{"compound": "pyrite copper ditelluride", "method": "r²SCAN", "electron phonon coupling lambda": 0.61, "three lowest branches share of lambda [%]": 21, "superconducting temperature [K]": 1.6, "superconducting temperature anisotropic [K]": 1.8, "superconducting temperature by McMillan's formula [K]": 1.8, "superconducting temperature by Allen and Dynes formula [K]": 1.8, "measured": "electron–phonon coupling constant 0.5 (by McMillan's formula, from Tc and the Debye temperature), superconducting temperature 1.3 K (roughly, by transport and specific heat, on a single crystal)"}
{"compound": "full-Heusler Cu₂MnIn", "method": "PBEsol", "electron phonon coupling lambda (carriers by spin, minority)": 0.38, "transport electron phonon coupling (carriers by spin, minority)": 0.45}
{"compound": "Zr9O2N4", "space_group": "P-3c1", "method": "r²SCAN", "electron phonon coupling lambda": 0.42, "three lowest branches share of lambda [%]": 5, "superconducting temperature [K]": 0.71, "superconducting temperature anisotropic [K]": 0.69, "superconducting temperature by McMillan's formula [K]": 0.82, "superconducting temperature by Allen and Dynes formula [K]": 0.83}
{"compound": "CaC6", "space_group": "R-3m", "method": "r²SCAN", "electron phonon coupling lambda": 0.85, "three lowest branches share of lambda [%]": 47, "superconducting temperature [K]": 13, "superconducting temperature anisotropic [K]": 15, "superconducting temperature by McMillan's formula [K]": 16, "superconducting temperature by Allen and Dynes formula [K]": 17, "measured": "electron–phonon coupling constant 0.6 (by McMillan's formula, McMillan formula), superconducting temperature 11.5 K"}
{"compound": "LaTe2", "space_group": "Pma2", "method": "PBEsol + spin-orbit coupling", "electron phonon coupling lambda": 0.59, "three lowest branches share of lambda [%]": 45, "superconducting temperature [K]": 0.96, "superconducting temperature anisotropic [K]": 2.0, "superconducting temperature by McMillan's formula [K]": 1.1, "superconducting temperature by Allen and Dynes formula [K]": 1.2}
{"compound": "rhombohedral La₈As₄PS₃", "space_group": "R3̄m, no. 166", "method": "r²SCAN", "electron phonon coupling lambda": 0.23, "three lowest branches share of lambda [%]": 3, "superconducting temperature [K]": 0.00, "superconducting temperature anisotropic [K]": 0.00, "Sommerfeld coefficient with phonon enhancement [mJ/(K² mol of formula units)]": 15, "states of both spins at Fermi level [per eV per atom]": 0.33}
{"compound": "D019 titanium trialuminide", "method": "r²SCAN", "electron phonon coupling lambda": 0.42, "three lowest branches share of lambda [%]": 30, "superconducting temperature [K]": 0.72, "superconducting temperature anisotropic [K]": 0.97, "superconducting temperature by McMillan's formula [K]": 0.82, "superconducting temperature by Allen and Dynes formula [K]": 0.83}
{"compound": "rhombohedral Ge₅Te₆", "space_group": "R3̄m, no. 166", "method": "PBEsol + spin-orbit coupling", "electron phonon coupling lambda": 0.66, "three lowest branches share of lambda [%]": 23, "superconducting temperature [K]": 2.0, "superconducting temperature anisotropic [K]": 2.2, "superconducting temperature by McMillan's formula [K]": 2.2, "superconducting temperature by Allen and Dynes formula [K]": 2.3}
{"compound": "hexagonal iridium", "space_group": "P6₃/mmc, no. 194", "method": "r²SCAN", "electron phonon coupling lambda": 0.49, "three lowest branches share of lambda [%]": 29, "superconducting temperature [K]": 1.2, "superconducting temperature anisotropic [K]": 1.3, "superconducting temperature by McMillan's formula [K]": 1.3, "superconducting temperature by Allen and Dynes formula [K]": 1.4, "measured": "Ir (A1, Fm-3m): superconducting temperature 0.1125 K; Ir (phase not stated): electron–phonon coupling constant 0.34 (empirical, from tunnelling, Tc and specific heat)"}
{"compound": "BaRu2P2", "space_group": "I4/mmm", "method": "r²SCAN", "electron phonon coupling lambda": 0.23, "three lowest branches share of lambda [%]": 22, "superconducting temperature [K]": 0.00, "superconducting temperature anisotropic [K]": 0.00, "Sommerfeld coefficient with phonon enhancement [mJ/(K² mol of formula units)]": 4.8, "states of both spins at Fermi level [per eV per atom]": 0.33}
{"compound": "orthorhombic ErZn₂", "space_group": "Imma, no. 74", "method": "r²SCAN", "electron phonon coupling lambda": 0.43, "three lowest branches share of lambda [%]": 29, "superconducting temperature without 4f moments [K]": 0.34, "superconducting temperature anisotropic without 4f moments [K]": 0.35, "superconducting temperature by McMillan's formula without 4f moments [K]": 0.39, "superconducting temperature by Allen and Dynes formula without 4f moments [K]": 0.39}
{"compound": "cubic LiPtGa₂", "space_group": "Fm3̄m, no. 225", "method": "r²SCAN", "electron phonon coupling lambda": 0.50, "three lowest branches share of lambda [%]": 56, "superconducting temperature [K]": 0.78, "superconducting temperature anisotropic [K]": 0.79, "superconducting temperature by McMillan's formula [K]": 0.93, "superconducting temperature by Allen and Dynes formula [K]": 0.95}